formula & symmetry & case & functional & result & experimental value \\
\hline
CdI2-type SnSe$_2$ & - & - & rev-vdW-DF2 & cell length a 3.865 angstrom; cell length c 6.094 angstrom; volumetric mass density 5.827 g/cc; mean nearest-neighbor separation 2.746 angstrom; average distance d$_{avg}$ from Se to the 3 nearest atoms 2.746 angstrom & a = 3.811 Å (CdI2 type (C6)), density 6.01 g/cm³ (trigonal) \\
ordered Mg$_{0.8}$Zn$_{0.2}$S$_{0.2}$Se$_{0.8}$ & P1, triclinic & - & r2SCAN & cell length a 5.829 angstrom; lattice parameter b 7.119 angstrom; cell length c 7.140 angstrom; volumetric mass density 3.429 g/cc; mean nearest-neighbor separation 2.463 angstrom; average distance d$_{avg}$ from Se to the 4 nearest atoms 2.546 angstrom & - \\
Ti$_2$FeIr$_2$PdAl$_2$ & P$\bar{4}$m2, tetragonal & Ru incorporated on the Ir sublattice (8-fold site), 1 of 8 replaced & r2SCAN & cell length a 4.239 angstrom; cell length c 6.201 angstrom; average of the 8 shortest interatomic distances from the doping site 2.579 angstrom; relative change in volume per atom -0.464 % & - \\
trirutile-type MgTa$_2$O$_6$ & - & uniaxially strained by -0.8% along [110] & HSE06 & cell length a 4.703 angstrom; cell length c 9.209 angstrom; volumetric mass density 7.862 g/cc; mean nearest-neighbor separation 1.986 angstrom; smallest first-neighbour distance of magnesium 2.058 angstrom; distance from magnesium to the furthest atom in its first coordination sphere 2.114 angstrom & unstrained MgTa2O6 (tri-rutile, P42/mnm): a = 4.719, c = 9.2 Å (powder, diffraction) \\
geikielite (MgTiO3) & R-3 & - & PBE & cell length a 5.097 angstrom; cell length c 14.033 angstrom & a = 5.054, c = 13.905 Å (geikielite, powder, 298 K, after cooling from 890 C, X-ray diffraction) \\
Pb$_3$SnS$_3$Te & Amm2, orthorhombic & - & r2SCAN & cell length a 4.295 angstrom; lattice parameter b 12.18 angstrom; cell length c 8.670 angstrom; volumetric mass density 7.060 g/cc; mean nearest-neighbor separation 2.928 angstrom & - \\
Hf2AlGe4 & P-4m2 & - & r2SCAN & cell length a 3.746 angstrom; cell length c 9.292 angstrom & - \\
SnGe$_5$S$_2$Te$_4$ & Cm, monoclinic & uniaxially strained by +2% along [100] & r2SCAN & cell length a 19.32 angstrom; lattice parameter b 4.100 angstrom; cell length c 8.800 angstrom; volumetric mass density 5.363 g/cc; mean nearest-neighbor separation 2.683 angstrom; smallest first-neighbour distance of tellurium 2.760 angstrom & - \\
Sr$_3$ZrAl$_2$O$_9$ & P$\bar{3}$m1, trigonal & - & r2SCAN & cell length a 5.521 angstrom; cell length c 6.804 angstrom; volumetric mass density 5.103 g/cc; mean nearest-neighbor separation 2.069 angstrom; average distance d$_{avg}$ from Sr to the 12 nearest atoms 2.768 angstrom & - \\
MgIn$_2$ZrN$_4$ & I$\bar{4}$2m, tetragonal & - & r2SCAN & cell length a 4.931 angstrom; cell length c 9.797 angstrom; volumetric mass density 5.594 g/cc; mean nearest-neighbor separation 2.104 angstrom & - \\
ordered LaOCl$_{0.5}$I$_{0.5}$ & P4mm, tetragonal & - & r2SCAN & cell length a 4.125 angstrom; cell length c 8.165 angstrom; volumetric mass density 5.644 g/cc; mean nearest-neighbor separation 2.699 angstrom & - \\
infinite-layer LaNiO$_2$ & - & - & r2SCAN & cell length a 3.955 angstrom; cell length c 3.359 angstrom & a = 3.958, c = 3.363 Å (infinite-layer tetragonal, 300 K, powder XRD) \\
B2 TiRu & Pm$\bar{3}$m, cubic & Mn incorporated on the Ti sublattice, dopant: Mn, 6.25% & r2SCAN & cell length a 3.065 angstrom; average of the 8 shortest interatomic distances from the doping site 2.691 angstrom; relative change in volume per atom -0.126 % & - \\
La$_2$CuIn$_7$ & P4mm, tetragonal & Ag incorporated on the Cu sublattice, 1 of 4 replaced & r2SCAN & cell length a 4.698 angstrom; cell length c 11.80 angstrom; average of the 5 shortest interatomic distances from the doping site 2.734 angstrom; relative change in volume per atom 0.878 % & - \\
Pb$_6$S$_2$Se$_3$Te & Pm, monoclinic & - & r2SCAN & cell length a 7.552 angstrom; lattice parameter b 4.362 angstrom; cell length c 10.68 angstrom & - \\
InBN2 & P-4m2 & at 3 GPa & r2SCAN & cell length a 2.919 angstrom; cell length c 4.646 angstrom; volumetric mass density 6.446 g/cc; mean nearest-neighbor separation 1.776 angstrom; smallest first-neighbour distance of boron 1.666 angstrom; distance from boron to the furthest atom in its first coordination sphere 1.666 angstrom & - \\
MnRh$_2$Sb & I4/mmm, tetragonal & - & PBEsol & cell length a 4.084 angstrom; cell length c 7.130 angstrom; volumetric mass density 10.69 g/cc; mean nearest-neighbor separation 2.710 angstrom & - \\
Ce$_5$Si$_3$ & I4/mcm, tetragonal & - & PBEsol & cell length a 7.637 angstrom; cell length c 12.57 angstrom & a = 7.89, c = 13.77 Å \\
UPtAl & P$\bar{6}$2m, hexagonal & In incorporated on the Al sublattice, 1 of 9 replaced & PBEsol & cell length a 6.887 angstrom; cell length c 4.151 angstrom; average of the 12 shortest interatomic distances from the doping site 3.030 angstrom; relative change in volume per atom 1.249 % & - \\
Ag$_3$SbF$_{12}$ & P$\bar{1}$, triclinic & O incorporated on the F sublattice (site 2 of 6), 1 of 24 replaced & r2SCAN & cell length a 5.304 angstrom; lattice parameter b 5.735 angstrom; cell length c 7.883 angstrom; average of the 2 shortest interatomic distances from the doping site 1.994 angstrom; relative change in volume per atom -1.190 % & - \\
BaSn$_2$S$_5$ & Pccn, orthorhombic & - & PBEsol & cell length a 6.658 angstrom; lattice parameter b 10.637 angstrom; cell length c 11.242 angstrom & a = 6.674, b = 10.607, c = 11.394 Å (293 K, diffraction, on the paper's own axes) \\
ordered Cs$_{0.4}$Na$_{0.2}$Li$_{0.4}$Br & P1, triclinic & uniaxially strained by -1.5% along [100] & PBEsol & cell length a 4.394 angstrom; lattice parameter b 8.120 angstrom; cell length c 10.09 angstrom; volumetric mass density 3.601 g/cc; mean nearest-neighbor separation 2.818 angstrom; smallest first-neighbour distance of cesium 3.497 angstrom & - \\
ZrSn$_2$S$_3$Se$_3$ & P3m1, trigonal & (0001)-plane biaxial strain: -1% & r2SCAN+D3(BJ) & cell length a 3.707 angstrom; cell length c 18.32 angstrom; volumetric mass density 5.041 g/cc; mean nearest-neighbor separation 2.622 angstrom; smallest first-neighbour distance of selenium 2.675 angstrom; distance from selenium to the furthest atom in its first coordination sphere 2.679 angstrom & - \\
YAu$_2$ & I4/mmm, tetragonal & - & r2SCANh & cell length a 3.721 angstrom; cell length c 9.005 angstrom & a = 3.691, c = 8.959 Å (MoSi2 type) \\
pyrochlore Lu$_2$Ti$_2$O$_7$ & - & at 6 GPa & r2SCAN & cell length a 9.910 angstrom; volumetric mass density 7.612 g/cc; mean nearest-neighbor separation 1.992 angstrom; smallest first-neighbour distance of oxygen 1.935 angstrom; distance from oxygen to the furthest atom in its first coordination sphere 2.146 angstrom; ΔV/V$_0$ -2.657 % & Lu2Ti2O7 (Fd-3m) at ambient pressure: density 7290 kg/m³, or 7.29 g/cm³; Lu2Ti2O7 (cubic pyrochlore, Fd-3m) at ambient pressure: a = 10.024 Å (0 K, powder X-ray diffraction) \\
MgGa$_2$Se$_2$Te$_2$ & C2, monoclinic & - & HSE06 & cell length a 8.342 angstrom; lattice parameter b 11.25 angstrom; cell length c 5.928 angstrom; volumetric mass density 4.713 g/cc; mean nearest-neighbor separation 2.512 angstrom; lattice parameter β (conventional cell) 133.0 degrees & - \\
Hf2Ta3Ge4 & P21/c & - & r2SCAN & cell length a 6.957 angstrom; lattice parameter b 6.936 angstrom; cell length c 6.824 angstrom & - \\
ZrNi2Si2 & I4/mmm & +2.4% biaxial strain in the (001) plane & r2SCAN & cell length a 3.841 angstrom; cell length c 9.410 angstrom; volumetric mass density 6.336 g/cc; mean nearest-neighbor separation 2.397 angstrom; smallest first-neighbour distance of zirconium 2.955 angstrom; distance from zirconium to the furthest atom in its first coordination sphere 3.037 angstrom & unstrained ZrNi2Si2 (I4/mmm): a = 3.75, c = 9.68 Å (diffraction) \\
Al$_2$BAs$_3$ & I$\bar{4}$m2, tetragonal & - & PBEsol & cell length a 3.767 angstrom; cell length c 16.62 angstrom; volumetric mass density 4.078 g/cc; mean nearest-neighbor separation 2.301 angstrom; smallest interatomic separation 2.194 angstrom & - \\
NbIr$_3$ & Pm$\bar{3}$m, cubic & Bi incorporated on the Ir sublattice, 1 of 24 replaced & r2SCAN & cell length a 3.925 angstrom; average of the 12 shortest interatomic distances from the doping site 2.863 angstrom; relative change in volume per atom 2.019 % & - \\
YbPtGe & Pnma & - & r2SCAN & cell length a 7.020 angstrom; lattice parameter b 4.370 angstrom; cell length c 7.477 angstrom; volumetric mass density 12.76 g/cc; mean nearest-neighbor separation 2.688 angstrom; smallest interatomic separation 2.543 angstrom & - \\